DFT results

[r2SCAN] KLuMo2O8 (P-3m1): volume = 18 Å³/atom; vs experiment: KLuMo2O8 (Pbcn): volume 14.95 Å³/atom (100 K, diffraction)